Simulation summary

Formula, Symmetry, Functional, Result, observed
Ba2BiFeS5, Pnma, B3LYP, Fe spin moment 3.62 μB, "ordered moment = 3.78 μB (orthorhombic Pnma, for Fe, neutron powder diffraction)"
Fe2MnGa, Fm-3m, OFR2, Fe spin moment 0.26 μB; Mn spin moment 2.19 μB, -
rutile FeF2, P42/mnm, r2SCANh, Fe spin moment 3.43 μB, "ordered moment = 3.93 μB (rutile, single crystal, for Fe, high-energy nonresonant magnetic x-ray diffraction)"
siderite (FeCO3), R-3c, r2SCAN+U, Fe spin moment 3.50 μB, "ordered moment = 5 μB (calcite type, for Fe, neutron diffraction)"